VASP (PBEsol with hybrid band edges) predicts that CuBr with 50% CuI, doped with 10^16.35 cm⁻³ Li, grown at 225 °C with anion share 0.95 has a log10 of the free hole concentration p in cm⁻³ of 18.19, a thermal ionisation energy of the acceptor of 0.194 eV and a decimal logarithm of the compensation charge density in cm⁻³ of 17.72.
r²SCAN+D3(BJ)-ATM predicts that a neutral Al vacancy (site 3 of 4) in InAlP2 (R3m) (48-atom cell, from the pure elements) (remark: doubtful: it includes the strain energy of another functional's geometry) has a formation energy of 5.4 eV.
r²SCAN+rVV10 gives trigonal Bi4Br3 (P-31m) a crystallographic density Dx of 6.82 g cm⁻³, a cohesive energy Ec of 2.51 eV/atom and a total DOS at the Fermi energy of 0.073 per eV per atom.
r²SCAN+D4 gives monoclinic SbAsOSe2 (P21/c) a splitting between the spin-up and spin-down valence band maxima of 0.00 eV.
r2SCAN meta-GGA gives orthorhombic MnFe2N (C2221) an enthalpy of formation of -0.1 eV/atom.
G₀W₀@r²SCAN predicts that rhombohedral MnSi(BO3)2 (R-3) (start: r²SCAN) has a G0W0 quasiparticle band gap (r2SCAN starting point) of 7.52 eV, a smallest direct QP gap between same-spin bands from single-shot GW on r2SCAN of 7.52 eV, an exchange splitting of the conduction band minimum from G0W0 on top of r2SCAN of 0.00 eV and a quasiparticle spin splitting of the VB edge in r²SCAN-based G_0W_0 of 0.00 eV.
DFT (PBEsol) gives a freestanding sheet of GeSe (in-plane strain: +2%, biaxial) a strain energy per atom of 6.327 meV per atom and an average in-plane stress σ2D (+ tensile, − compressive) of 1.251 N/m.
anisotropic Eliashberg theory in PBEsol predicts that rhombohedral RuIrInSn3 (R3m) has a superconducting critical temperature Tc (anisotropic Migdal–Eliashberg) of 4.5 K.
r2SCAN meta-GGA gives tetragonal HfZrCN (P4/mmm) a Debye characteristic temperature from elastic data of 630.4 K.
r²SCAN0 predicts that Rb2TlYF6 (Fm-3m) has a calculated smallest direct gap of 6.80 eV, a crystallographic density Dx of 4.42 g cm⁻³ and an energy relative to competing phases of 96 meV per atom.
r2SCAN meta-GGA predicts that Rb2Ca2Si3O9 (Pc) has an enthalpy of formation of -3.0 eV/atom.
DFT (PBE) gives rhombohedral TiSiC2 (R3m) a bulk modulus B0 of 180 GPa.
PBE+D3(BJ) gives a freestanding sheet of monoclinic MoReS4 (C2/m) (2L) a cleaving energy of 0.6 J m⁻².
LDA (VWN) gives cubic BaRh2 (Fd-3m) (remark: doubtful) a magnetic moment of 0.0 Bohr magnetons per atom.
r2SCAN meta-GGA gives orthorhombic Ti2AlSi3 (Amm2) an average volume per atom of 15 Å³ per atom.
r²SCAN+rVV10 predicts that Pb6Mg2Ge11O30 (P3) has an enthalpy of formation of -1.9 eV/atom.
r²SCAN+U gives orthorhombic YMn2AsF4 (Pmm2) an enthalpy of formation of -2.5 eV/atom.
RPBE predicts that rhombohedral Ni3Sn2S2 (R-3m) (remark: doubtful) has a D(E) averaged from about 0.4 eV below to about 0.4 eV above EF of 0.517 states/eV per atom.
DFT (PBE) predicts that NaCl-type SnAs has an average volume per atom of 24 Å³ per atom.
DFT (PBE) predicts that tetragonal HfVGe (I4/mmm) has a crystallographic density Dx of 10.02 g cm⁻³, an energy relative to competing phases of 13 meV per atom, a cohesive energy Ec of 5.78 eV/atom and a total DOS at the Fermi energy of 0.51 per eV per atom.
r2SCAN meta-GGA predicts that monoclinic La3NiO6 (P2/m) has an average volume per atom of 15 Å³ per atom.
r²SCAN+rVV10 gives orthorhombic ThRhBi (Pnma) a crystallographic density Dx of 11.93 g cm⁻³, an energy relative to competing phases of 143 meV per atom and a cohesive energy Ec of 5.72 eV/atom.
DFT (PBE) gives In4AsN3 (P-43m) (+2.25% uniaxial strain along [111], other dimensions held) a min. optical phonon freq. at Γ (imag. as negative) of 82.79 cm^-1.
r²SCAN+rVV10 gives monoclinic CuCoSe2Br4 (Cc) an average volume per atom of 25 Å³ per atom.
HSE06@PBE predicts that MgAl2O4 spinel has a calculated lowest direct bandgap of 7.078 eV.
r²SCAN+rVV10 predicts that monoclinic ordered CsBr2.25Cl0.75 (Pm) has a magnetic moment of 0.0 Bohr magnetons per atom.
r2SCAN meta-GGA gives monoclinic AgTaO3 (C2/c) a magnetic moment of 0.0 Bohr magnetons per atom.
r2SCAN meta-GGA gives hexagonal TaWCo6 (P-6m2) (remark: without LO-TO splitting) an ω_max(Γ) of 313 cm^-1.
r2SCAN meta-GGA predicts that hexagonal VMoC2 (P63/mmc) has an enthalpy of formation of -0.2 eV/atom.
r2SCAN meta-GGA predicts that hexagonal Be (P63/mmc) ((10-10) biaxial strain, ε = -0.75%) has an average volume per atom of 8 Å³ per atom. Experiment gives unstrained Be (P63/mmc) a volume of 8.11 Å³/atom (diffraction).
HSE06 hybrid DFT predicts that rutile-type MgH2 has a calculated smallest direct gap of 5.78 eV.
r2SCAN meta-GGA predicts that Ca2MnIrO6 (P21/c) has a crystallographic density Dx of 6.44 g cm⁻³, an energy relative to competing phases of 31 meV per atom, a cohesive energy Ec of 5.39 eV/atom and a total DOS at the Fermi energy of 0.10 per eV per atom.